Calculated properties

r2SCAN predicts that Hf3N4 (hafnium(IV) nitride) [Pnma, no. 62] has an atomic volume of 11.9 Å3/atom. In the lab, Hf3N4 (I-43d) shows a volume of 10.75 Å³/atom (diffraction).
SevenNet-0 (machine-learned potential) gives AlGaBSb3 [Cm, no. 8] an atomic volume of 25.2 Å3/atom.
PET-MAD-S 1.6 (machine-learned potential) gives Lu2Cr2C3 [C2/m] (-1.6% biaxial strain in the (100) plane) an atomic volume of 12.3 Å3/atom.
r2SCAN gives VTiC [Pmn21, no. 31] an atomic volume of 12.0 Å3/atom.
MS2 gives PbNiLuLi [F-43m, no. 216] an atomic volume of 16.8 Å3/atom.
r2SCAN+rVV10 gives SrCl2·2H2O [C2/c, no. 15] an atomic volume of 13.1 Å3/atom. Experimentally, it has a volume of 13.23 Å³/atom (2 K, diffraction).
r2SCAN predicts that IrFe4V [C2/m, no. 12] has an atomic volume of 12.6 Å3/atom.
r2SCAN+rVV10 predicts that WO2I2 (tungsten diiodide dioxide) [P4/mmm, no. 123] has an atomic volume of 26.6 Å3/atom.
HISS+SOC gives beta-Ni4Mo an atomic volume of 11.1 Å3/atom. Experimentally, it has a volume of 11.66 Å³/atom (diffraction).
r2SCAN+rVV10 gives PaTl5Te4 [C2/m, no. 12] an atomic volume of 34.1 Å3/atom.
SevenNet-l3i5 (machine-learned potential) gives NiNbSi3 [Cmmm, no. 65] (ε_[001] = +0.8%, uniaxial) an atomic volume of 14.3 Å3/atom.
r2SCAN gives IrMg3O6 [R-3, no. 148] an atomic volume of 10.8 Å3/atom.
GFN1-xTB (tight binding) predicts that Ti3HfC2N2 [Pmmm, no. 47] (biaxially strained by +1% in the (001) plane) has an atomic volume of 10.1 Å3/atom.
r2SCAN gives AgBiPtS3 [P212121] an atomic volume of 21.9 Å3/atom.
r2SCAN gives Ga2V5C3 [R-3m, no. 166] an atomic volume of 11.2 Å3/atom.
SevenNet-l3i5 (machine-learned potential) predicts that BiBa2Br [R-3m, no. 166] has an atomic volume of 42.4 Å3/atom.
PBEsol predicts that VCu3Se2Te2 [Cmm2, no. 35] (P1-type ordering) has an atomic volume of 22.8 Å3/atom.
r2SCAN gives Ga4Rh2Sr3 [C2/m, no. 12] an atomic volume of 23.7 Å3/atom.
r2SCAN+rVV10 predicts that HfYLaSe5 [Pmc21, no. 26] has an atomic volume of 24.6 Å3/atom.
MACE-MPA-0 (machine-learned potential) gives InIrCa2O6 [C2/m, no. 12] an atomic volume of 12.8 Å3/atom.
r2SCAN+rVV10 gives AgPdTh4 [I422, no. 97] an atomic volume of 26.8 Å3/atom.
r2SCAN gives CaPt3O7 [R-3] an atomic volume of 14.2 Å3/atom.
PBEsol predicts that WV [P-3m1, no. 164] (SL with (m, n) = (3, 3)) has an atomic volume of 14.3 Å3/atom.
PBEsol gives Ca4Nb2O9 [P63/m] an atomic volume of 13.7 Å3/atom.
r2SCAN+D4 predicts that GaAlCs2F8 [I4/mmm, no. 139] has an atomic volume of 15.5 Å3/atom.
r2SCAN+rVV10 predicts that HfMn2Tl3Se6 [C2/m, no. 12] has an atomic volume of 24.6 Å3/atom.
SevenNet-0 (machine-learned potential) predicts that W6Mo2Nb2Ta [Cm, no. 8] (biaxially strained by -1% in the (100) plane) has an atomic volume of 16.6 Å3/atom.
r2SCAN+rVV10 predicts that Xe [Im-3m] (at 1.5 GPa) has an atomic volume of 48.3 Å3/atom.
BEEF-vdW gives Hf2CS MAX phase [P63/mmc] (-1% biaxial strain in the (0001) plane) an atomic volume of 14.8 Å3/atom.
r2SCAN+rVV10 predicts that RbCl3 [Pnma] has an atomic volume of 29.0 Å3/atom.
r2SCAN gives InRu2Sc [Cm, no. 8] an atomic volume of 16.6 Å3/atom.
r2SCAN predicts that CsNaLiSb [R3m] has an atomic volume of 38.7 Å3/atom.